DFT results

- Hg₃Zn₃S₂Se₄ in No. 156: DFT-PBEsol volume 24.5 Å³ per atom
- BaGaN in P4/nmm: DFT-r2SCAN volume 22.1 Å³ per atom
- Be₂AlPN₄ in No. 115: DFT-r2SCAN volume 8.5 Å³ per atom
- Rb3CeY2S6 in C2/m: r2SCAN+rVV10 volume 27.9 Å³ per atom
- RbC₂N₂Br in No. 12, (001)-plane biaxial strain: -0.75%: WC volume 28.9 Å³ per atom
- AlBN₂ in No. 115: DFT-PBEsol volume 8.0 Å³ per atom
- AuBi₂Te in No. 166: r2SCAN+rVV10 volume 28.6 Å³ per atom
- Pt₃Au₇ in No. 38: DFT-r2SCAN volume 16.8 Å³ per atom
- TaAu3 in Pmmn: DFT-r2SCAN volume 17.2 Å³ per atom
- ScLa2 in I4/mmm: vdW-DF3-opt2 volume 31.6 Å³ per atom
- lead sulfide (PbS) in No. 194: r2SCAN+rVV10 volume 26.5 Å³ per atom [experimental value: PbS (Fm-3m): volume = 26.06 Å³/atom (250 K, diffraction)]
- LaAlO in No. 129: MACE-MPA-0 (machine-learned potential) volume 22.2 Å³ per atom
- C14H8S2 in P21/c: rVV10 volume 10.7 Å³ per atom [experimental value: volume = 11.02 Å³/atom (123 K, diffraction)]
- Sr6AlSi2 in C2/m: DFT-r2SCAN volume 36.0 Å³ per atom
- Te2O2I7F in P1: rVV10 volume 36.6 Å³ per atom
- BaY₂Zn₆ in No. 191: DFT-r2SCAN volume 21.9 Å³ per atom
- KRhAs in No. 129: rev-vdW-DF2 volume 27.4 Å³ per atom
- barite-type strontium sulfate: DFT-r2SCAN volume 12.8 Å³ per atom [experimental value: volume = 12.83 Å³/atom (diffraction)]
- RbScGeCl6 in P312, -1.5% biaxial strain in the (10-10) plane: r2SCAN+rVV10 volume 30.0 Å³ per atom
- Fe₆NiPt₁₂ in No. 148: DFT-r2SCAN volume 14.3 Å³ per atom
- TcMn2C in Pnma: DFT-r2SCAN volume 11.2 Å³ per atom
- Y₅Sc₃P₈ in No. 166: optPBE-vdW volume 21.5 Å³ per atom
- magnesium oxide (MgO) in No. 156: DFT-HSE06 volume 11.8 Å³ per atom [experimental value: MgO (Fm-3m): volume = 9.44 Å³/atom (diffraction)]
- Hg₄Zn₃Te₇ in No. 160, ordered R3m structure with 14% unlike-atom pairs: Stillinger-Weber (force field) volume 31.3 Å³ per atom
- YHfIr₂ in No. 123: DFT-r2SCAN volume 18.7 Å³ per atom
- Ho₂Pt₉Ge₃ in No. 15: DFT-r2SCAN volume 16.6 Å³ per atom
- BeZn₃Te₄ in No. 215: DFT-r2SCAN volume 27.0 Å³ per atom
- MgAuZn₂ in No. 59: DFT-r2SCAN volume 15.8 Å³ per atom
- Ti3MnRh4 in P4/mmm: DFT-r2SCAN volume 14.6 Å³ per atom
- Ga3Al in Imm2: DFT-r2SCAN volume 17.3 Å³ per atom
- Nb₇Ti in No. 139: DFT-r2SCAN volume 17.9 Å³ per atom
- CePt₃ in No. 221: DFT-PBEsol volume 17.4 Å³ per atom